CdUF6 in Fm-3m by HSE06 => theoretical least direct gap 3.54 eV
Fr3IrF6 in C2/m by HSE06 => theoretical least direct gap 4.06 eV, theoretical band gap with spin-orbit coupling 3.57 eV, theoretical least direct gap with spin-orbit coupling 3.61 eV
NbIBrCl2 in Immm by HSE06 => theoretical least direct gap 2.00 eV, theoretical band gap with spin-orbit coupling 1.95 eV, theoretical least direct gap with spin-orbit coupling 1.98 eV
Li3NiCoMnO6 in C2 by RPBE => theoretical least direct gap 1.00 eV
C12H26N8O10Pt in P-1 by HSE06 => theoretical least direct gap 4.31 eV, theoretical band gap with spin-orbit coupling 4.19 eV, theoretical least direct gap with spin-orbit coupling 4.25 eV
CsPbVBr6 in C2 by HSE06 => theoretical least direct gap 2.21 eV, theoretical band gap with spin-orbit coupling 2.16 eV
CsCdVCl6 in C2 by r2SCAN+U+rVV10 => theoretical least direct gap 1.62 eV
Sn3(PO4)F3 in R3 by HSE06 => theoretical least direct gap 5.05 eV, theoretical band gap with spin-orbit coupling 4.90 eV, density 4.17 g/cm³, energy above competing phases -5 meV/atom [experiment: band gap = 4.31 eV (powder, 295 K, diffuse reflectance)]